Q: What does HSE06 + SOC give for ordered GaSb0.5P0.5 (I-42d, no. 122)?
A: The undoped Seebeck coefficient (a, 900 K) is -426 μV/K and the undoped Seebeck coefficient (c, 900 K) is -234 μV/K.

Task: estimate the r²SCAN+rVV10 result for AgGaP2Se6 (P-31c, no. 163).
Answer: nearest neighbours (P–Se) 2.20 Å, nearest neighbours (Ga–Se) 2.62 Å and nearest neighbours (Ag–Se) 2.85 Å

Q: What does DFT-r2SCAN give for LaInIrO6 (P-31c, no. 163)?
A: The energy above hull is 42 meV/atom, the cohesive energy is 5.26 eV/atom, the density is 7.01 g/cm³ and the formation energy with spin-orbit coupling is -1.878 eV/atom.

Q: What does DFT-PBEsol give for HfAl2 (P6/mmm, no. 191)?
A: The density is 7.455 g/cm³, the mean distance to the nearest neighbour is 2.684 Å, the lattice constant a is 4.400 Å, the lattice constant c is 3.089 Å and the mean distance from the Hf site to its 14 nearest neighbours is 2.989 Å.
As measured, HfAl2 (P63/mmc) has a density of 7.532 g/cm³ (X-ray).

Task: estimate the DFT-r2SCAN result for Zr9S (Fddd, no. 70).
Answer: bulk modulus 98 GPa

Q: What does r²SCAN+rVV10 give for C22H20CuN4O6 (P-1, no. 2)?
A: The elastic constant (C45) is 2.3 GPa, the elastic constant (C46) is 1.6 GPa and the elastic constant (C56) is 2.7 GPa.

Task: estimate the DFT-r2SCAN result for amorphous ZTO (Zn:Sn = 55:45) (remark: a learned potential made the glass).
Answer: static dielectric constant 14.452

Q: What does DFT-r2SCAN give for Ba2SnOF6 (Cc, no. 9)?
A: The highest phonon frequency is 831 cm-1, the highest longitudinal phonon frequency at gamma is 831 cm-1, the mean phonon frequency is 239 cm-1, the Debye temperature of the mean phonon frequency is 459 K, the widest phonon gap is 257 cm-1 and the zero point energy is 44.5 meV/atom.

Q: What does r²SCAN+rVV10 give for MnTeSe4 (C2/m, no. 12)?
A: The calculated layer band gap is 0.00 eV.

Q: What does DFT-r2SCAN give for GdCuSi (P63/mmc)?
A: The magnetisation is 1.46 T and the spin polarisation at Fermi level is 55 %.
Measurements on GdCuSi (AlB2 type, P6/mmm) find a saturation moment per atom of 2.3 μB.

Q: What does DFT-r2SCAN give for CuAuF6 (R-3)?
A: The highest phonon frequency is 577 cm-1, the highest longitudinal phonon frequency at gamma is 577 cm-1, the mean phonon frequency is 260 cm-1, the Debye temperature of the mean phonon frequency is 499 K, the widest phonon gap is 0 cm-1 and the zero point energy is 48.4 meV/atom.

Q: What does HSE06+D3 give for lithium manganese phosphate (Pnma, no. 62) (remark: D3 may have made this false)?
A: The lattice constant a is 10.388 Å, the lattice constant b is 6.051 Å and the lattice constant c is 4.684 Å.
As measured, it has a = 10.419, b = 6.088, c = 4.73 Å (150 K, four-circle X-ray diffraction, on the paper's own axes).